DFT results

[r2SCAN+rVV10] K2NaAlP2 in Ibam: mean on site force constant (K) = 31 N/m, mean on site force constant (Na) = 52 N/m, mean on site force constant (Al) = 144 N/m, mean on site force constant (P) = 109 N/m
[r²SCAN] FrPtIO6 in P312: hole mass (in the ab plane) = 10 m_e, hole mass (along c) = 29 m_e
[HSE06] BaCuSF (barium copper sulfur fluoride) in P4/nmm, (100) slab, 16.1 Å thick film: calculated band gap = 2.68 eV; vs measured: bulk BaCuSF (P4/nmm): band gap = 3.2 eV (optical measurement)
[r²SCAN] Sr₂Pt₄InGa₃ in P4̄m2: electrons per atom (filled shells, Ga 4s) = 1.3, band centre from the Fermi level (filled shells, Ga 4s) = -6.73 eV, electrons per atom (filled shells, Ga 4p) = 2.3, band centre from the Fermi level (filled shells, Ga 4p) = -3.34 eV
[r2SCAN+rVV10] Ac₂HgO₂S₂ in P3̄m1: mean Bader charge (Hg) = 0.51 e, mean Bader charge (Ac) = 2.19 e, mean Bader charge (O) = -1.45 e, mean Bader charge (S) = -0.99 e
[r2SCAN + SOC] Al₆Ge₅ in R3̄c, holes in the valence band (remark: The undoped crystal's own electrons and holes change the coefficient by 10 μV/K or more up to 10¹⁸ per cm³ at 600 K and up to 10¹⁹ at 900 K, and the second set's often at heavier doping and lower temperature too. Those values, of which some even have their sign reversed, hang on the gap, and on giving electrons and holes the same relaxation time. r2SCAN usually makes a gap too narrow. HSE06 gives these bands a gap of 0.78 eV): highest power factor over relaxation time (with a coefficient of at least 100 microvolt per K, 300 K) = 5.6 ×10¹⁰ W/(m K² s)
[r2SCAN+rVV10] Y₂ZrTe₄ in C2/m: sunlight absorbed by an opaque piece = 65 %, daylight through a 10 nm film = 49 %, width of hyperbolic range = 0.00 eV, mean interband ε2 from 800 to 2500 nm = 13
[r²SCAN] MgCrO₄ (magnesium chromate) in C2/m, temp. 300 K: lattice thermal conductivity = 1.6 W/(m K), isotopically pure lattice thermal conductivity = 1.6 W/(m K), lattice thermal conductivity in 100 nm grains = 1.6 W/(m K), lattice thermal diffusivity = 0.68 mm²/s, isochoric heat capacity = 2.39 MJ/(m³ K), heat capacity weighted anharmonic linewidth percent of frequency = 6.9
[HSE06] spinel cadmium indate: volume = 13.9 Å³/atom; vs measured: volume = 13.75 Å³/atom (diffraction)
[MACE-MPA-0 (machine-learned potential)] Zr₃PdCu₂Al₃ in P6̄2m (remark: without LO-TO splitting): top optical phonon = 297 cm-1
[r²SCAN] Ag2ZnSiO4 in Pc: elastic constant (C11) = 151 GPa, elastic constant (C12) = 100 GPa, elastic constant (C13) = 112 GPa, elastic constant (C22) = 115 GPa, elastic constant (C23) = 95.0 GPa, elastic constant (C33) = 170 GPa
[r²SCAN] MgZn₂WN₄ in I4̄2m: nearest neighbours (W–N) = 1.87 Å, nearest neighbours (Zn–N) = 2.04 Å, nearest neighbours (Mg–N) = 2.09 Å
[r²SCAN] CaSnS₃ in R3̄: highest polar longitudinal frequency = 347 cm-1
[HSE06] K₃Ac₃PaS₈ in R3̄m: calculated band gap = 2.00 eV
[r²SCAN] ScZrTi in P3̄m1: site moments (Sc) = 0.39 μB, site moments (Zr) = 0.05 μB
[PBEsol] Mn8Fe3NiAs4 in P-43m (remark: doubtful): energy of formation = -0.11 eV/atom